First-principles data

With PBEsol, we obtain for rock salt LiBr (#225) a VRH Poisson's ratio of 0.230, an isotropic aggregate VP of 3.862 km s⁻¹, a polycrystalline transverse sound velocity of 2.287 km s⁻¹ and a Debye characteristic temperature from elastic data of 278.8 K. Measurements on it find a Poisson's ratio of 0.255 (NaCl structure, polycrystal, 298 K, Voigt-Reuss-Hill average of single-crystal constants, from single-crystal elastic constants), a longitudinal speed of sound of 3.613 km/s (rock salt, 300 K, Hill average of single-crystal elastic constants, ultrasonic pulse), a transverse speed of sound of 2.072 km/s (isotropic speed) and a Debye temperature of 340 K (from measurements near half the Debye temperature).
With PBEsol, we obtain for cubic BN (-2% biaxial strain parallel to (001)) a VRH Poisson's ratio of 0.139, an isotropic aggregate VP of 16.44 km s⁻¹, a polycrystalline transverse sound velocity of 10.64 km s⁻¹ and a Debye characteristic temperature from elastic data of 1948 K. Experimentally, unstrained BN (cubic, F-43m) has a Poisson's ratio of 0.12. Experimentally, unstrained BN (zinc blende, F-43m) has a longitudinal speed of sound of 16000 m/s (orientational average, inelastic X-ray scattering) and a transverse speed of sound of 10780 m/s (average calculated from measured elastic moduli). Experimentally, unstrained BN (zincblende, F-43m) has a Debye temperature of 1700 K.
Calculations on PbSrHf2O6 (Fm-3m) with PBEsol yield a VRH Poisson's ratio of 0.264, an isotropic aggregate VP of 5.958 km s⁻¹, a polycrystalline transverse sound velocity of 3.374 km s⁻¹ and a Debye characteristic temperature from elastic data of 465.0 K.
With PBE, we obtain for rock salt KF (at 5 GPa) a VRH Poisson's ratio of 0.326, an isotropic aggregate VP of 5.399 km s⁻¹, a polycrystalline transverse sound velocity of 2.746 km s⁻¹ and a Debye characteristic temperature from elastic data of 352.4 K. Measurements on KF (Fm-3m) at ambient pressure find a Poisson's ratio of 0.274 (298 K), a transverse speed of sound of 2.59 km/s (at 298 K) and a Debye temperature of 336 K (from elastic constants at 4.2 K). Measurements on KF (rock salt, Fm-3m) at ambient pressure find a longitudinal speed of sound of 4.618 km/s (295 K, Hill average of single-crystal constants, ultrasonic pulse).
With PBEsol, we obtain for LiGaC (F-43m) a VRH Poisson's ratio of 0.143, an isotropic aggregate VP of 7.872 km s⁻¹, a polycrystalline transverse sound velocity of 5.080 km s⁻¹ and a Debye characteristic temperature from elastic data of 761.9 K.
Calculations on Mo3Ag (Pm-3n) with PBEsol yield a VRH Poisson's ratio of 0.374, an isotropic aggregate VP of 5.628 km s⁻¹, a polycrystalline transverse sound velocity of 2.521 km s⁻¹ and a Debye characteristic temperature from elastic data of 339.8 K.
With PBEsol, we obtain for cubic SrF2 a VRH Poisson's ratio of 0.295, an isotropic aggregate VP of 5.221 km s⁻¹, a polycrystalline transverse sound velocity of 2.817 km s⁻¹ and a Debye characteristic temperature from elastic data of 372.2 K. In experiments on SrF2 (Fm-3m), the Poisson's ratio is 0.29 (cubic, 293 K, polycrystal average from single-crystal data), the longitudinal speed of sound is 5.435 km/s (fluorite), the transverse speed of sound is 2.845 km/s (300 K, Hill average of single-crystal elastic constants) and the Debye temperature is 380 K (from elastic constants, ultrasonic elastic constants at low temperature).
With PBEsol, we obtain for L12 NbIr3 a VRH Poisson's ratio of 0.232, an isotropic aggregate VP of 5.862 km s⁻¹, a polycrystalline transverse sound velocity of 3.462 km s⁻¹ and a Debye characteristic temperature from elastic data of 466.9 K.
Calculations on AuCu3-type ScIn3 (Pm-3m) with PBEsol yield a VRH Poisson's ratio of 0.319, an isotropic aggregate VP of 3.721 km s⁻¹, a polycrystalline transverse sound velocity of 1.917 km s⁻¹ and a Debye characteristic temperature from elastic data of 227.7 K.
Calculations on NaCl-type BaS (at 2 GPa) with PBEsol yield a VRH Poisson's ratio of 0.283, an isotropic aggregate VP of 4.498 km s⁻¹, a polycrystalline transverse sound velocity of 2.475 km s⁻¹ and a Debye characteristic temperature from elastic data of 262.4 K.
Calculations on rock-salt CsCl (Fm-3m) with PET-OMAD-S (machine-learned potential) yield a VRH Poisson's ratio of 0.304, an isotropic aggregate VP of 2.612 km s⁻¹, a polycrystalline transverse sound velocity of 1.385 km s⁻¹ and a Debye characteristic temperature from elastic data of 133.8 K. When CsCl (CsCl structure, Pm-3m) is measured, the longitudinal speed of sound is 2.839 km/s (polycrystal, derived from elastic constants and density, VRH average) and the Debye temperature is 174 K (0 K, calorimetric, low-temperature limit, low-temperature specific heat). When CsCl (CsCl type, Pm-3m) is measured, the transverse speed of sound is 1.586 km/s (298 K, Hill average from single-crystal constants, ultrasonic pulse). When CsCl (Pm-3m) is measured, the Poisson's ratio is 0.27.
Calculations on 3C-SiC (F-43m) (+1.5% biaxial strain in the (110) plane) with PBEsol yield a VRH Poisson's ratio of 0.152, an isotropic aggregate VP of 11.88 km s⁻¹, a polycrystalline transverse sound velocity of 7.610 km s⁻¹ and a Debye characteristic temperature from elastic data of 1133 K. Experiment gives unstrained SiC (3C, F-43m) a Debye temperature of 1200 K (300 K). Experiment gives unstrained SiC (cubic, F-43m) a longitudinal speed of sound of 11.2 km/s. Experiment gives unstrained SiC (phase not stated) a transverse speed of sound of 7.43 km/s (ultrasonic). Experiment gives unstrained SiC (β, F-43m) a Poisson's ratio of 0.19.
With PBEsol, we obtain for zinc blende CdSe a VRH Poisson's ratio of 0.366, an isotropic aggregate VP of 3.591 km s⁻¹, a polycrystalline transverse sound velocity of 1.651 km s⁻¹ and a Debye characteristic temperature from elastic data of 181.9 K. Experimentally, CdSe (P63mc) has a Poisson's ratio of 0.38 (polycrystal, 295 K, from pulse-echo speeds of sound), a longitudinal speed of sound of 3.86 km/s (300 K), a transverse speed of sound of 1.622 km/s (polycrystal, 295 K, ultrasonic pulse-echo) and a Debye temperature of 181 K.
Calculations on galena (PbS) with PET-OMAD-S (machine-learned potential) yield a VRH Poisson's ratio of 0.295, an isotropic aggregate VP of 3.354 km s⁻¹, a polycrystalline transverse sound velocity of 1.808 km s⁻¹ and a Debye characteristic temperature from elastic data of 203.5 K. As measured, it has a Poisson's ratio of 0.276 (isotropic average of measured elastic constants), a longitudinal speed of sound of 3.77 km/s (galena), a transverse speed of sound of 1900 m/s (300 K, ultrasonic pulse-echo) and a Debye temperature of 227 K (cubic, single crystal).
With PBEsol, we obtain for beta-Li3Sb (at 3 GPa) a VRH Poisson's ratio of 0.198, an isotropic aggregate VP of 4.920 km s⁻¹, a polycrystalline transverse sound velocity of 3.021 km s⁻¹ and a Debye characteristic temperature from elastic data of 395.5 K.
Calculations on cubic AlSb (#216) with PBEsol yield a VRH Poisson's ratio of 0.270, an estimated Vickers hardness (empirical correlation) of 4.404 GPa, an isotropic aggregate VP of 4.675 km s⁻¹, a polycrystalline transverse sound velocity of 2.624 km s⁻¹ and a Debye characteristic temperature from elastic data of 282.5 K. In the lab, it shows a Poisson's ratio of 0.33 (zincblende), a Knoop hardness of 4 GPa, a longitudinal speed of sound of 4.85 km/s (298 K), a transverse speed of sound of 2.84 km/s and a Debye temperature of 292 K (referred to 0 K).
Calculations on B2 RuAl (#221) with PBEsol yield a VRH Poisson's ratio of 0.279, an isotropic aggregate VP of 6.808 km s⁻¹, a polycrystalline transverse sound velocity of 3.771 km s⁻¹ and a Debye characteristic temperature from elastic data of 529.5 K. Experimentally, RuAl (Pm-3m) has a Poisson's ratio of 0.28 (polycrystal, experimental column of Table 8).
Calculations on rock salt KBr (#225) with PBE yield a VRH Poisson's ratio of 0.266, an isotropic aggregate VP of 2.999 km s⁻¹, a polycrystalline transverse sound velocity of 1.693 km s⁻¹ and a Debye characteristic temperature from elastic data of 167.1 K. In the lab, it shows a Poisson's ratio of 0.282 (isotropic average of measured elastic constants), a longitudinal speed of sound of 3.075 km/s (isotropic speed), a transverse speed of sound of 1.696 km/s (rock salt, single crystal, 300 K, Hill average of single-crystal constants, ultrasonic pulse) and a Debye temperature of 174 K (calorimetric, limit T to 0 K).
With vdW-DF-C09, we obtain for CaSiF6 (Fm-3m) a VRH Poisson's ratio of 0.324, an isotropic aggregate VP of 6.550 km s⁻¹, a polycrystalline transverse sound velocity of 3.340 km s⁻¹ and a Debye characteristic temperature from elastic data of 449.2 K.
With PBE+D3(BJ), we obtain for rock-salt LiCl (Fm-3m) a VRH Poisson's ratio of 0.199, an isotropic aggregate VP of 5.861 km s⁻¹, a polycrystalline transverse sound velocity of 3.592 km s⁻¹ and a Debye characteristic temperature from elastic data of 467.4 K. Measurements on it find a Poisson's ratio of 0.245 (298 K), a longitudinal speed of sound of 5.256 km/s (rock salt, 295 K, Hill average of measured single-crystal constants, ultrasonic pulse), a transverse speed of sound of 3.046 km/s (rock salt, 295 K, Hill average of measured single-crystal constants, ultrasonic pulse) and a Debye temperature of 422 K (calorimetric, low-temperature limit).
Calculations on antifluorite K2Te with PBEsol yield a VRH Poisson's ratio of 0.296, an isotropic aggregate VP of 3.041 km s⁻¹, a polycrystalline transverse sound velocity of 1.636 km s⁻¹ and a Debye characteristic temperature from elastic data of 154.4 K.
With PBEsol, we obtain for cubic ScNi2 (#227) a VRH Poisson's ratio of 0.309, an isotropic aggregate VP of 6.046 km s⁻¹, a polycrystalline transverse sound velocity of 3.176 km s⁻¹ and a Debye characteristic temperature from elastic data of 447.8 K.
With PBEsol, we obtain for orthorhombic NbWMo2 (#65) a VRH Poisson's ratio of 0.307, an isotropic aggregate VP of 5.862 km s⁻¹, a polycrystalline transverse sound velocity of 3.096 km s⁻¹ and a Debye characteristic temperature from elastic data of 409.8 K.
Calculations on NaCl-type YAs with r2SCAN yield a VRH Poisson's ratio of 0.215, an isotropic aggregate VP of 5.362 km s⁻¹, a polycrystalline transverse sound velocity of 3.230 km s⁻¹ and a Debye characteristic temperature from elastic data of 365.1 K.